DFT results

Formula	Symmetry	Functional	Remark	Mean coefficient of linear thermal expansion at room temperature [ppm/°C]	Macroscopic Grüneisen parameter at room temperature	C$_{p}$ at room temperature [J/(mol K)]	S at 298.15 K [J/(mol K)]	experimental value
SnSi$_{3}$	#156	PET-OMAD-S (machine-learned potential)	doubtful: differences from other cells or methods may come from unequal k-meshes, smearings or other settings	0.157	0.022	85.64	112.12	-
KNa3Br4	Pm-3m	GGA-PBEsol	-	44.15	1.839	209.44	368.80	-
cubic BAs	-	LDA	-	3.842	0.805	34.04	31.00	linear thermal expansion coefficient 3.85 10⁻⁶/K (zinc blende, 298 K, temperature-dependent X-ray diffraction), Grüneisen parameter 0.82 (295 K, from measured expansion), heat capacity 32.382 J/(mol K) (298.15 K), standard entropy 31.5 J/(mol K) (298 K)
Be$_{2}$ZnCu$_{3}$	#164	PET-OMAD-S (machine-learned potential)	-	15.80	1.836	135.60	168.66	-